In the gas phase, hydrogen has a first ionization energy of 13.60 eV as a free atom.

Tables give the first ionization energy of helium as 24.59 eV.

For lithium, the first ionization energy is 5.39 eV.

The first ionization energy of the beryllium atom is 9.32 eV.